DFT results

AgCoO8S2 [C2/m, No. 12], NSP calculation; r²SCAN+rVV10; theoretical direct band gap: 1.28 eV
AlH6KMn [P-6m2, No. 187]; DFT-HSE06; theoretical direct band gap: 2.43 eV
OSiSr3 [Imma, No. 74]; GW (G₀W₀@r²SCAN); theoretical direct band gap: 0.78 eV; renormalisation factor Z at the valence-band maximum: 0.70; Z(CBM): 0.72; theoretical band gap including spin-orbit coupling: 0.78 eV; theoretical minimum direct band gap with spin-orbit coupling: 0.78 eV; vs experimental value: OSiSr3 (Pnma): optical gap 0.84 eV (from a Tauc plot for a direct gap, at room temperature, by diffuse reflectance, on a pressed powder), band gap 0.84 eV (powder, diffuse reflectance)
CaO3Zr [Pbam, No. 55]; DFT-HSE06; theoretical direct band gap: 5.33 eV; theoretical band gap including spin-orbit coupling: 5.33 eV
F3O3Te2 [R-3, No. 148]; DFT-HSE06; theoretical direct band gap: 3.87 eV; theoretical band gap including spin-orbit coupling: 3.77 eV; theoretical minimum direct band gap with spin-orbit coupling: 3.86 eV
Cs2Gd6N2Te7 [C2/m, No. 12]; DFT-HSE06; theoretical direct band gap: 1.47 eV; theoretical band gap including spin-orbit coupling: 1.27 eV
Al3LiN4Sr [P-1, No. 2]; SCAN; theoretical direct band gap: 3.63 eV
CoCrGeO6 [P4_2nm, No. 102]; DFT-HSE06; theoretical direct band gap: 1.06 eV
InLaO8P2 [P-3, No. 147]; DFT-HSE06; theoretical direct band gap: 6.57 eV; theoretical band gap including spin-orbit coupling: 6.21 eV
CaF8Y2 [Fmm2, No. 42]; DFT-HSE06; theoretical direct band gap: 9.52 eV; theoretical band gap including spin-orbit coupling: 9.50 eV
C18H15ClN2 [P-1, No. 2]; DFT-HSE06; theoretical direct band gap: 3.19 eV; theoretical band gap including spin-orbit coupling: 3.16 eV
CH3O3PSn [P2_1/c, No. 14]; DFT-HSE06; theoretical direct band gap: 4.90 eV; theoretical band gap including spin-orbit coupling: 4.88 eV; theoretical minimum direct band gap with spin-orbit coupling: 4.88 eV
AsMn2PSr [I4mm, No. 107]; DFT-HSE06; theoretical direct band gap: 1.26 eV
Ba2O3Sn [P2_1/c, No. 14]; DFT-r2SCAN; theoretical direct band gap: 2.61 eV
Al8F3Ga7H2K15NO28 [P1, No. 1]; DFT-HSE06; theoretical direct band gap: 4.48 eV; theoretical band gap including spin-orbit coupling: 4.48 eV; calculated density: 3.13 g cm⁻³; energy relative to competing phases: 28 meV/atom
Ag6KLaNbO12Sc3 [P312, No. 149]; DFT-r2SCAN; theoretical direct band gap: 2.07 eV
ClCo2H3O3 [C2/m, No. 12]; r²SCAN+U; theoretical direct band gap: 3.06 eV
AgBi2CuO2S2 [P-4m2, No. 115]; DFT-HSE06; theoretical direct band gap: 1.66 eV; theoretical band gap including spin-orbit coupling: 1.07 eV; theoretical minimum direct band gap with spin-orbit coupling: 1.32 eV
CsDyBeTe3 [Cmcm]; DFT-HSE06 (remark: 4f levels left out); theoretical direct band gap: 2.11 eV
Ba3O9Pu2Sc [P-3m1, No. 164]; DFT-HSE06; theoretical direct band gap: 2.79 eV
BCeN2 [P-1, No. 2]; DFT-HSE06; theoretical direct band gap: 2.14 eV
Cu2HfTe3 [C2/m, No. 12]; DFT-HSE06; theoretical direct band gap: 0.79 eV; theoretical band gap including spin-orbit coupling: 0.40 eV
Mg3S2Se [Immm, No. 71]; GW (G₀W₀@r²SCAN); theoretical direct band gap: 4.22 eV; renormalisation factor Z at the valence-band maximum: 0.80; Z(CBM): 0.82; theoretical band gap including spin-orbit coupling: 4.17 eV; theoretical minimum direct band gap with spin-orbit coupling: 4.22 eV
Br3MnTl [Pnma, No. 62]; r²SCAN+U+rVV10; theoretical direct band gap: 3.34 eV; theoretical band gap including spin-orbit coupling: 2.57 eV
NbRb3S4 [Pnma, No. 62]; DFT-HSE06; theoretical direct band gap: 3.42 eV; theoretical band gap including spin-orbit coupling: 3.42 eV
AmO8Th3 [R-3m, No. 166]; DFT-HSE06; theoretical direct band gap: 2.44 eV
C8H4FNO2 [P2_1/c, No. 14]; DFT-HSE06; theoretical direct band gap: 2.85 eV; theoretical band gap including spin-orbit coupling: 2.80 eV
GdRb2Se4Y [P-3m1, No. 164]; r²SCAN+rVV10; theoretical direct band gap: 2.32 eV
As2Na2Th [P-3m1, No. 164]; r²SCAN+rVV10; theoretical direct band gap: 1.84 eV; theoretical band gap including spin-orbit coupling: 1.52 eV
BrISe2Zr [P-1, No. 2]; DFT-HSE06; theoretical direct band gap: 2.02 eV; theoretical band gap including spin-orbit coupling: 1.88 eV; theoretical minimum direct band gap with spin-orbit coupling: 1.96 eV
K4MnMo4O15 [P-3, No. 147]; DFT-HSE06; theoretical direct band gap: 4.04 eV
Cl6Cs2MgNi [P-3m1, No. 164]; DFT-HSE06; theoretical direct band gap: 4.57 eV